Calculated properties

Ca2CuAl (space group R3m, no. 160) by r²SCAN+rVV10 -> formation energy -0.1 eV/atom
chalcopyrite zinc germanium arsenide, As monovacancy, Δμ at the growth limit of lowest defect ΔHf by r²SCAN with HSE06 band edges (remark: further charges may be stable) -> formation energy with Fermi level at valence band top (charge 0) 2.00 eV, formation energy with Fermi level at valence band top (charge -1) 2.26 eV
AgBaCoH6 (space group F-43m, no. 216) by HSE06+BSE -> refractive index at 589 nm with excitons 2.252
Ag5AuTe4 (space group C2/m, no. 12) by r²SCAN+rVV10 -> interband ε2 (3 eV) 11, interband ε2 (5 eV) 7.7
potassium tetratitanate (space group C2/m, no. 12), 8 GPa by DD-r²SCANH -> calculated smallest direct gap 6.009 eV; vs measured: K2Ti4O9 (C2/m) at ambient pressure: band gap 3.54 eV (optical absorption edge)
CdGaAsS(11-20) (space group R3m, no. 160), CdGaAsS-terminated, with CdGaAsS beneath by DFT (r2SCAN) -> surface energy 0.6 J/m2
Cd4Zn6TeS3Se6 (space group Pm) by DFT (r2SCAN) (remark: doubtful: it includes the strain energy of another functional's geometry) -> formation energy -0.8 eV/atom
TaMnNi2 (space group P4/mmm, no. 123) by DFT (r2SCAN) -> states at the Fermi level 0.40 per eV per atom
ScMn2SiC (space group Cmcm, no. 63) by DFT (r2SCAN) -> colour CIELAB (L*) 75, colour CIELAB (a*) -1, colour CIELAB (b*) 4, colour CIELAB (C*) 5
La8Al2Ge (space group C2/m, no. 12) by hybrid DFT (HSE06) -> density of states within about 0.4 eV of the Fermi level 0.793 states/eV per atom
YInC3N6 (space group Cm, no. 8) by PET-OMAD-S (machine-learned potential) -> bulk modulus 98 GPa
Y11In6Si4 (space group I4/mmm, no. 139) by DFT (r2SCAN) -> states at the Fermi level per eV per atom of its element (Y 4d) 0.51, states at the Fermi level per eV per atom of its element (In 5s) 0.023, states at the Fermi level per eV per atom of its element (In 5p) 0.43, states at the Fermi level per eV per atom of its element (Si 3p) 0.14
amorphous SiO1.69N0.21 by r²SCAN+rVV10 (remark: a learned potential made the glass; the cells have voids; this method failed its lab check; its conductivities tend to be low) -> Allen-Feldman thermal conductivity (100 K) 0.449 W/(m K), Allen-Feldman thermal conductivity (150 K) 0.645 W/(m K), Allen-Feldman thermal conductivity (200 K) 0.785 W/(m K), Allen-Feldman thermal conductivity (250 K) 0.887 W/(m K), Allen-Feldman thermal conductivity (400 K) 1.07 W/(m K), Allen-Feldman thermal conductivity (500 K) 1.14 W/(m K)
zinc peroxide (space group Pa-3, no. 205), (110) plane strained biaxially by +1% by DFT (r2SCAN) -> energy relative to the unstrained cell 1.631 meV/atom, mean in-plane stress, positive in tension 2.691 GPa
LiNb3O8 (space group P21/c), holes by r²SCAN + SOC (remark: The holes are so heavy that they may hop rather than move in bands, which the calculation assumes) -> Seebeck coefficient at 600 K (doping 1e+18 per cm³) 772 μV/K, Seebeck coefficient at 600 K (doping 1e+19 per cm³) 574 μV/K, Seebeck coefficient at 600 K (doping 1e+20 per cm³) 376 μV/K, Seebeck coefficient at 600 K (doping 1e+21 per cm³) 182 μV/K
Al3PAs2 (space group Imm2, no. 44), 8 GPa by PBEsol+D3(BJ) -> volume 20 Å³/atom
W2RuPt(100) (space group I4/mmm, no. 139), film thickness 5.8 Å by DFT (r2SCAN) -> calculated band gap 0.0 eV
Co2Al5 (space group P6_3/mmc, no. 194), dilute-limit Mn incorporation by DFT (r2SCAN) (remark: it replaces Co; with a chemical potential of -1.24 eV for the replaced atom) -> heat of solution from its element -0.34 eV
Cs2HgOH (space group P2_1/m, no. 11) by r²SCAN+rVV10 -> nearest neighbours (O–H) 0.97 Å, nearest neighbours (Cs–O) 2.82 Å, nearest neighbours (Cs–Hg) 3.85 Å
LiNb13O33 (space group C2/m) by DD-RSH-CAM with spin-orbit coupling -> calculated band gap 4.2 eV
ordered Mg0.5Cd0.25Zn0.25Se (space group Amm2, no. 38) by r²SCAN+D3(BJ) -> volume 26 Å³/atom
Au2HgSiS3Se (space group Cm, no. 8) by WC -> mean electron effective mass 0.39 m_e
YNb2Si2 (space group I4/mmm, no. 139) by DFT (r2SCAN) -> electrons per atom (filled shells, Y 4d) 2.0, band centre from the Fermi level (filled shells, Y 4d) -2.58 eV, electrons per atom (filled shells, Nb 4d) 4.3, band centre from the Fermi level (filled shells, Nb 4d) -2.12 eV, electrons per atom (filled shells, Si 3p) 3.0, band centre from the Fermi level (filled shells, Si 3p) -3.16 eV
La2YMg5 (space group I4/mmm, no. 139) by DFT (r2SCAN) -> bulk modulus 37 GPa